DFT results

formula; symmetry; system; observed; method; result
iron diarsenide; Pnnm; -; volume 15.19 Å³/atom (diffraction); PET-MAD-S 1.6 (machine-learned potential); atomic volume 15 Å³/atom
GaGeVO6; C2; -; -; DD-r2SCANH with spin-orbit coupling; offset of the lowest direct gap above the band gap computed with DD-r²SCANH 0.04 eV
Ba2AgSb; Fm-3m; -; -; r2SCAN+rVV10; atomic volume 35 Å³/atom
CaZr₂I₄Cl₂; P3̄m1; -; -; r2SCAN+rVV10; "density 4.97 g cm⁻³; signed distance to the hull of all other phases (positive above) 52 meV atom⁻¹; cohesive energy (E_coh) 4.11 eV per atom"
half-Heusler LiCdN; -; -; -; GGA-PBEsol; lowest Γ-point phonon frequency excluding acoustic modes (imaginary reported as negative) 294.8 1/cm
LiBGeO₄; I4̄; ε_biax = +0.8% in the (001) plane; -; PET-OMat-S (machine-learned potential); "average lattice thermal conductivity at 300 K 16.17 W/(m·K); lattice thermal conductivity κ⊥ (normal to c) at 300 K 16.20 W/(m·K); lattice contribution to the c-axis thermal conductivity at 300 K 16.11 W/(m·K); mean phonon thermal conductivity κph at 300 K, excluding phonon-isotope scattering 16.78 W/(m·K)"
RbLaF₄; Pnma; -; -; r2SCAN meta-GGA; "density 4.95 g cm⁻³; signed distance to the hull of all other phases (positive above) -27 meV atom⁻¹; cohesive energy (E_coh) 5.37 eV per atom"
In₂GaN₃; I4/mmm; at the lattice parameters of Sc₂GaN₃; -; GGA-PBEsol; "mean nearest-neighbour (NN) spacing 2.122 angstrom; In-site bond length averaged over the 6 nearest neighbours 2.218 angstrom"